Simulation summary

| Compound | Symmetry | measured | Theory | Result |
|---|---|---|---|---|
| Zn2Ge2SbP3 | C2 | - | DFT (r2SCAN) | shear modulus G 47 GPa; modulus of elasticity 117 GPa |
| Lu2SI2 | R-3m | - | r²SCAN+rVV10 | shear modulus G 14 GPa; modulus of elasticity 37 GPa |
| VW2Mo2 | R-3m | - | DFT (r2SCAN) | shear modulus G 126 GPa; modulus of elasticity 328 GPa; Poisson ratio (ν) 0.30; ρ_calc 13.3 g cm⁻³; inverse volume compressibility 277 GPa; universal anisotropy factor A_U 0.20 |
| Li4Ba3Sn8 | C2/m | - | DFT (r2SCAN) | shear modulus G 22 GPa; modulus of elasticity 55 GPa |
| Rh5IrPt2 | I4/mmm | - | DFT (r2SCAN) | shear modulus G 148 GPa; modulus of elasticity 379 GPa; Poisson ratio (ν) 0.28; ρ_calc 16.1 g cm⁻³; inverse volume compressibility 290 GPa; universal anisotropy factor A_U 0.19 |
| KCuHfF7 | Cmcm | - | DFT (r2SCAN) | shear modulus G 24.7 GPa; modulus of elasticity 65.3 GPa; Poisson ratio (ν) 0.32; ρ_calc 5.19 g cm⁻³; inverse volume compressibility 56.9 GPa; universal anisotropy factor A_U 2.1 |
| Mn3Ir4Ga | Pmmm | - | DFT (r2SCAN) | shear modulus G 112 GPa; modulus of elasticity 289 GPa; Poisson ratio (ν) 0.29; ρ_calc 15 g cm⁻³; inverse volume compressibility 234 GPa; universal anisotropy factor A_U 0.45 |
| Sc2MnPd9 | P4/mmm | - | DFT (r2SCAN) | shear modulus G 57.9 GPa; modulus of elasticity 155 GPa; Poisson ratio (ν) 0.34; ρ_calc 9.89 g cm⁻³; inverse volume compressibility 159 GPa; universal anisotropy factor A_U 1.3 |
| Ca3Pd4Ga2 | C2/m | - | DFT (r2SCAN) | shear modulus G 24.3 GPa; modulus of elasticity 65.5 GPa; Poisson ratio (ν) 0.35; ρ_calc 6.02 g cm⁻³; inverse volume compressibility 68.4 GPa; universal anisotropy factor A_U 0.69 |
| Ni3PtZn4 | P4/mmm | - | DFT (r2SCAN) | shear modulus G 67 GPa; modulus of elasticity 179 GPa |
| SrLa5P6 | C2/m | - | r²SCAN+rVV10 | shear modulus G 35.3 GPa; modulus of elasticity 90.9 GPa; Poisson ratio (ν) 0.29; ρ_calc 4.80 g cm⁻³; inverse volume compressibility 71.2 GPa; universal anisotropy factor A_U 0.82 |
| Ca3Ag3SbP2 | P-62m | - | DFT (r2SCAN) | shear modulus G 41.3 GPa; modulus of elasticity 103 GPa; Poisson ratio (ν) 0.25; ρ_calc 5.39 g cm⁻³; inverse volume compressibility 67.3 GPa; universal anisotropy factor A_U 0.03 |
| SnP2Se3S3 | R3 | - | r²SCAN+rVV10 | shear modulus G 16.0 GPa; modulus of elasticity 38.9 GPa; Poisson ratio (ν) 0.22; ρ_calc 3.87 g cm⁻³; inverse volume compressibility 20.0 GPa; universal anisotropy factor A_U 3.8 |
| La5Ag4Al | P4/mmm | - | DFT (r2SCAN) | shear modulus G 20.2 GPa; modulus of elasticity 53.8 GPa; Poisson ratio (ν) 0.33; ρ_calc 6.89 g cm⁻³; inverse volume compressibility 53.7 GPa; universal anisotropy factor A_U 0.62 |
| Sc2MgRuC | P4/mmm | - | DFT (r2SCAN) | shear modulus G 79.4 GPa; modulus of elasticity 197 GPa; Poisson ratio (ν) 0.24; ρ_calc 4.52 g cm⁻³; inverse volume compressibility 120 GPa; universal anisotropy factor A_U 0.89 |
| orthorhombic CsPbBr3 | Pnma | Young's modulus 15.8 GPa, density 4.87 g/cm³ (orthorhombic, 300 K), bulk modulus 15 GPa (orange 3D perovskite, single crystal, high-pressure single-crystal XRD) | r²SCAN+rVV10 | shear modulus G 7.1 GPa; modulus of elasticity 18.9 GPa; Poisson ratio (ν) 0.34; ρ_calc 4.92 g cm⁻³; inverse volume compressibility 18.1 GPa; universal anisotropy factor A_U 2.4 |